{"compound": "Hf₂TiGeC₄", "space_group": "P3m1", "method": "r2SCAN", "lowest Γ-point phonon frequency excluding acoustic modes (imaginary reported as negative) [cm^-1]": 59.72, "average κL at 300 K [W m⁻¹ K⁻¹]": 37.78, "basal-plane (⊥ c) lattice thermal conductivity at T = 300 K [W m⁻¹ K⁻¹]": 50.77, "average lattice thermal conductivity of the isotopically pure crystal at 300 K [W m⁻¹ K⁻¹]": 40.91}
{"compound": "Sc₃Co₄P₄", "space_group": "Immm", "method": "r2SCAN, with independent particles", "thin-film extinction coefficient (k) at λ = 365 nm": 2.30, "film refractive index at 365 nm": 2.69}
{"compound": "C₁₂H₁₂N₂Te₂", "space_group": "P-1", "system": "at 6 GPa", "method": "HSE06+D3(BJ)", "calculated band gap [eV]": 1.72}
{"compound": "AlVO₄", "space_group": "I-4", "system": "n-type conduction", "method": "HSE06 with spin–orbit coupling", "600 K Seebeck coefficient when doped to 1e+18 carriers per cubic centimeter [uV/K]": -824, "600 K Seebeck coefficient when doped to 1e+19 carriers per cubic centimeter [uV/K]": -625, "600 K Seebeck coefficient when doped to 1e+20 carriers per cubic centimeter [uV/K]": -427, "600 K Seebeck coefficient when doped to 1e+21 carriers per cubic centimeter [uV/K]": -229}
{"compound": "C2/m Al2O3(100) on Pm-3m NiAl(110)", "method": "r2SCAN+rVV10", "remark": "this method missed its lab check", "bulk static εr of the film material along the surface normal": 8.03, "bulk-crystal electronic permittivity of the film material in the film's out-of-plane direction": 3.01}
{"compound": "Ge₃Si₂C", "space_group": "P3m1", "system": "-0.5% biaxial strain in the (10-10) plane", "method": "HSE06", "D(E) averaged from about 0.2 eV below to about 0.2 eV above EF [states/eV per atom]": 0.040, "strain-induced change in total energy [meV per atom]": 0.643, "avg. in-plane stress (+ = tension) [GPa]": -1.144}
{"compound": "HfGaSe", "space_group": "P4/nmm", "method": "HSE06", "lowest Γ-point phonon frequency excluding acoustic modes (imaginary reported as negative) [cm^-1]": 88.62}
{"compound": "SrHf₄Se₈", "space_group": "R-3m", "method": "r2SCAN+rVV10", "interband part of Im ε(ω) at a photon energy of 3 eV": 4.0, "interband part of Im ε(ω) at a photon energy of 5 eV": 4.8}
{"compound": "FrYTe₂", "space_group": "R-3m", "method": "r2SCAN+rVV10", "m* of holes parallel to the (001) plane [m_e]": 0.40, "hole effective mass along c [m_e]": 3.6}
{"compound": "SrMgZnF₆", "space_group": "P-31c", "method": "HSE06", "ε_inf": 2.01, "refractive index (RI)": 1.42, "linear birefringence": 0.009, "below-bandgap Fresnel reflectance": 0.030, "electronic polarisability [Å³ per formula unit]": 7.52}
{"compound": "Nb2S9", "space_group": "P-1", "system": "F on S's site, site 2i at 0.4 0.09 0.21", "method": "r2SCAN+rVV10 with HSE06 band edges", "no. of unpaired electrons for defect charge +1": 0.00, "no. of unpaired electrons for defect charge 0": 1, "no. of unpaired electrons for defect charge -1": 0.00}
{"compound": "ordered BeGeAs₁.₅P₀.₅", "space_group": "C2", "system": "(11-1) face, terminated by GeAs over BeAs, from the bulk band edges", "method": "HSE06", "conduction band minimum below the vacuum level [eV]": 4.14}
{"compound": "Sc₆IrAs₂", "space_group": "P-62m", "method": "r2SCAN+D3(BJ)-ATM+SOC", "D(E) averaged from about 0.2 eV below to about 0.2 eV above EF [states/eV per atom]": 1.157}
{"compound": "pyrite-type SiP2", "space_group": "Pa-3", "system": "holes", "method": "HSE06 with spin–orbit coupling", "300 K Seebeck coefficient when doped to 1e+18 carriers per cubic centimeter [uV/K]": 16, "300 K Seebeck coefficient when doped to 1e+19 carriers per cubic centimeter [uV/K]": 16, "300 K Seebeck coefficient when doped to 1e+20 carriers per cubic centimeter [uV/K]": 16, "300 K Seebeck coefficient when doped to 1e+21 carriers per cubic centimeter [uV/K]": 15}
{"compound": "B2 YAu", "space_group": "Pm-3m", "method": "BEEF-vdW", "mean atomic volume [A^3/atom]": 23.9, "experimental value": "volume = 22.54 Å³/atom (diffraction)"}
{"compound": "cubic perovskite LiBaH₃", "method": "r2SCAN", "modulus of rigidity (G) [GPa]": 41.1, "elastic modulus [GPa]": 91.3, "ν": 0.11, "ρ [g/cm3]": 3.82, "modulus of hydrostatic compression [GPa]": 39.1, "Ranganathan–Ostoja-Starzewski anisotropy index": 0.02, "experimental value": "density = 3.756 g/cm³ (perovskite, X-ray powder diffraction)"}